orthorhombic ordered InOCl₀.₅Br₀.₅ (space group #25)
functional: MACE-MPA-0+D3(BJ) (machine-learned potential)
remark: without LO-TO splitting
highest optical phonon frequency at Γ: 580 1/cm

tetragonal Mg₂PtSn (space group #123)
functional: PET-MAD-S 1.6 (machine-learned potential)
remark: without LO-TO splitting
highest optical phonon frequency at Γ: 261 1/cm

δ′-niobium nitride, [0001] axis strained uniaxially by -0.8%
functional: DFT-LDA
remark: without LO-TO splitting
highest optical phonon frequency at Γ: 686 1/cm

orthorhombic Ti₅Ga (space group #65), [001] axis strained uniaxially by +1%
functional: SevenNet-0 (machine-learned potential)
remark: doubtful: it relaxed to a cell whose proportions differ from the given one's by over 8%; without LO-TO splitting
highest optical phonon frequency at Γ: 177 1/cm

cubic cobalt(II) oxide (space group #225)
functional: BEEF-vdW
remark: without LO-TO splitting
highest optical phonon frequency at Γ: 298 1/cm
lab value: highest zone-centre phonon 335.2 cm⁻¹ (295 K, infrared reflectivity)

rock-salt rubidium bromide (space group #225)
functional: HSE06 hybrid DFT
remark: without LO-TO splitting
highest optical phonon frequency at Γ: 80 1/cm
lab value: RbBr (Fm-3m): highest zone-centre phonon 88 cm⁻¹ (film, far-infrared transmission)

hexagonal TaRuCo (space group #194), at 6 GPa
functional: HSE06 hybrid DFT
remark: without LO-TO splitting
highest optical phonon frequency at Γ: 296 1/cm

triclinic TeO₂ (tellurium dioxide) (space group #2)
functional: r2SCAN+rVV10
remark: without LO-TO splitting
highest optical phonon frequency at Γ: 733 1/cm
lab value: TeO2 (alpha-TeO2 tetragonal, P41212): highest zone-centre phonon 784 cm⁻¹ (single crystal, polarized Raman)

tetragonal Hf₂MoNi (space group #123), using the Hf₂MoPd cell parameters
functional: DFT-LDA
remark: doubtful: differences from other cells or methods may come from unequal k-meshes, smearings or other settings; without LO-TO splitting
highest optical phonon frequency at Γ: 189 1/cm

CoNi2Pd (space group P4/mmm)
functional: MACE-MPA-0 (machine-learned potential)
remark: without LO-TO splitting
highest optical phonon frequency at Γ: 242 1/cm

monoclinic Ca₂MgPtO₆ (space group #14)
functional: r2SCAN meta-GGA
remark: without LO-TO splitting
highest optical phonon frequency at Γ: 700 1/cm

orthorhombic ordered CsPbICl₁.₅Br₀.₅ (space group #38)
functional: r2SCAN meta-GGA
remark: without LO-TO splitting
highest optical phonon frequency at Γ: 217 1/cm

Ti10Mn8FeMo (space group I4/mmm)
functional: MACE-MPA-0 (machine-learned potential)
remark: without LO-TO splitting
highest optical phonon frequency at Γ: 270 1/cm

Ba2Y3Si2O8F5 (space group Pba2)
functional: r2SCAN meta-GGA
remark: without LO-TO splitting
highest optical phonon frequency at Γ: 1000 1/cm

rhombohedral ordered Cd₀.₇₅Zn₀.₂₅S₀.₂₅Te₀.₇₅ (space group #160), biaxially strained by +3% in the (11-20) plane
functional: Stillinger-Weber (force field)
remark: without LO-TO splitting
highest optical phonon frequency at Γ: 335 1/cm

triclinic ordered CuIn₀.₅Al₀.₅Te₀.₅Se₁.₅ (space group #1)
functional: DFT (PBEsol)
remark: without LO-TO splitting
highest optical phonon frequency at Γ: 333 1/cm

tetragonal PtCoNi₂Si₂ (space group #99), using the PtPdNi₂Si₂ cell parameters
functional: r2SCAN meta-GGA
remark: without LO-TO splitting
highest optical phonon frequency at Γ: 447 1/cm

BaSrAl4S4Se4 (space group C222), at 6 GPa
functional: DFT (PBEsol)
remark: without LO-TO splitting
highest optical phonon frequency at Γ: 504 1/cm

nevskite (bismuth monoselenide) (space group #164)
functional: r2SCAN+rVV10
remark: without LO-TO splitting
highest optical phonon frequency at Γ: 175 1/cm
lab value: highest zone-centre phonon 156 cm⁻¹ (single crystal, Raman at room temperature)

AgMnIn4S8 (space group R3m)
functional: r2SCAN meta-GGA
remark: without LO-TO splitting
highest optical phonon frequency at Γ: 357 1/cm

rhombohedral ordered AlP₀.₄As₀.₄Sb₀.₂ (space group #160)
functional: r2SCAN meta-GGA
remark: without LO-TO splitting
highest optical phonon frequency at Γ: 455 1/cm

BaGeF6 (space group R-3)
functional: DFT (PBEsol)
remark: without LO-TO splitting
highest optical phonon frequency at Γ: 595 1/cm

orthorhombic MnSO₄ (manganese sulfate) (space group #62)
functional: r2SCAN+U
remark: without LO-TO splitting
highest optical phonon frequency at Γ: 1221 1/cm

triclinic AlBr₂I (space group #2), at 2 GPa
functional: HSE06+D3(BJ)
remark: without LO-TO splitting
highest optical phonon frequency at Γ: 472 1/cm